| Compound | Space group | System | Method | Remark | Result | expt. |
|---|---|---|---|---|---|---|
| a-Se$_{62}$Te$_{31}$Ge$_7$ | - | - | r2SCAN+rVV10 | a learned potential made the glass | harmonic specific heat at 100 K 0.202 kJ/(kg K); harmonic specific heat at 150 K 0.232 kJ/(kg K); harmonic specific heat at 200 K 0.245 kJ/(kg K); harmonic specific heat at 250 K 0.252 kJ/(kg K); harmonic specific heat at 300 K 0.256 kJ/(kg K); harmonic specific heat at 400 K 0.261 kJ/(kg K) | - |
| Y$_5$GeS$_5$ | C2/m | - | r²SCAN | - | elastic constant C$_{11}$ 136 GPa; elastic constant C$_{12}$ 25.3 GPa; elastic constant C$_{13}$ 41.8 GPa; elastic constant C$_{22}$ 190 GPa; elastic constant C$_{23}$ 26.3 GPa; elastic constant C$_{33}$ 152 GPa | - |
| FeSeO | P2$_1$/c | (100) in-plane biaxial strain of -1.2% | r²SCAN | - | volume per atom 11.7 A^3/atom | - |
| C$_9$H$_{13}$Cl$_2$N$_3$O | P$\bar{1}$ | - | HSE06 | - | calculated energy band gap 2.80 eV | - |
| ordered In$_{0.25}$Ga$_{0.75}$N | P3m1 | Si incorporated on the Ga sublattice, Wyckoff position 1b at (1/3, 2/3, 0.74) | r2SCAN with HSE06 band edges | - | (+/0) defect level above the top of the valence band 1.84 eV; donor ionization energy (+/0) 0.02 eV | - |
| Ca2ZrS4 | Pbam | - | r²SCAN | - | average Bader volume of Ca 13.6 Å³; average Bader volume of Zr 12.6 Å³; average Bader volume of S 30.1 Å³ | - |
| Li3CuCl4 | I-42m | - | r²SCAN | - | stiffness matrix element C33 37.94 GPa; stiffness matrix element C44 14.36 GPa; Poisson's ratio (Hill) 0.360; polycrystalline longitudinal elastic wave velocity v$_l$ 4.318 km s⁻¹; transverse elastic wave velocity in the polycrystal 2.020 km s⁻¹; Debye temperature derived from elastic moduli 249.3 K | - |
| Y2Ru5InB2 | P4/mbm | - | r²SCAN | - | absorptive part of the interband relative permittivity at 3 eV 17; absorptive part of the interband relative permittivity at 5 eV 10 | - |
| Ir$_{11}$Mg$_6$B$_6$ | Pmmm | - | r²SCAN | - | volume per atom 12.7 A^3/atom | - |
| NiLaGe$_2$ | Cmmm | - | r²SCAN | - | real part of the relative permittivity at 633 nm -0.83; imaginary permittivity ε″ at 633 nm 18 | - |
| AlCa$_2$SbO$_6$ | P2$_1$/c | 600 K | r²SCAN | - | median mean free path of heat-carrying phonons 20 nm; median v$_g$ of heat-carrying phonons 4.2 km s⁻¹; median τ$_{ph}$ (heat carriers) 3.9 ps | - |
| Rh$_2$ZrSc | P4/mmm | - | HISS+SOC | - | density of electronic states g(E) within roughly 0.2 eV on either side of the Fermi level 0.367 states/eV per atom | - |
| FeHgCl$_{14}$ | C2 | - | r2SCAN+rVV10 | - | volume per atom 31.2 A^3/atom | - |
| MnCr(PO4)2 | P21/m | - | r2SCAN+U | - | single-axis rms displacement u$_{rms}$ (Mn, 298 K) 0.068 Å; single-axis rms displacement u$_{rms}$ (Cr, 298 K) 0.065 Å; single-axis rms displacement u$_{rms}$ (P, 298 K) 0.065 Å; single-axis rms displacement u$_{rms}$ (O, 298 K) 0.083 Å | - |
| Mg2Si2P3As | C2 | - | HSE06 | - | calculated minimum direct band gap 1.952 eV; m$_h$* (harmonic average over directions) 0.333 mₑ | - |
| HgZn$_2$AsI$_3$ | Pm | (010) in-plane biaxial strain of +1.6% | sX-LDA | - | calculated minimum direct band gap 1.305 eV | - |
| Ag$_2$AsS$_2$ | C2/m | - | r²SCAN | metallic, and in good metals electrons carry most of the heat | bulk modulus divided by modulus of rigidity 4.90; longitudinal wave velocity 3.42 km s⁻¹; transverse elastic wave velocity v$_t$ 1.37 km s⁻¹; average sound velocity 1.55 km s⁻¹; Θ$_D$ 163 K; glass limit of κ$_{lat}$ 0.43 W m⁻¹ K⁻¹ | - |
| CuZrGe | P6$_3$/mmc | - | GGA-PBEsol | without LO-TO splitting | highest-frequency Γ mode without LO–TO splitting 281 cm^-1 | - |
| Ga$_2$InAg | P2$_1$/m | - | r²SCAN | - | width of the photon-energy range with hyperbolic dispersion 0.00 eV; mean interband ε″ (800–2500 nm) 52 | - |
| Pt3TaTeSe7 | Pm | sheet, 1 layer | LDA | doubtful | work function Φ 4.84 eV | - |
| Ga$_2$CuY$_2$Ge | P$\bar{6}$m2 | - | r²SCAN | - | DOS at the Fermi level 0.49 per eV per atom | - |
| IrCa$_2$Si | Amm2 | - | r²SCAN | - | volume per atom 24.1 A^3/atom | - |
| Cu$_2$AgPS$_4$ | I$\bar{4}$2m | S self-interstitial | DD-RSH-CAM | - | (+/0) defect level above the top of the valence band 0.79 eV; donor ionization energy (+/0) 2.15 eV; (0/2-) defect level above the top of the valence band 2.50 eV; (0/2-) defect level below the bottom of the conduction band 0.44 eV | - |
| FeV2O4 | Fd-3m | - | BEEF-vdW | - | spin magnetic moment μ$_S$ on the iron atom 3.24 μ_B; spin magnetic moment μ$_S$ on the vanadium atom 1.58 μ_B | ordered moment 0.85 μB (spinel, for V) |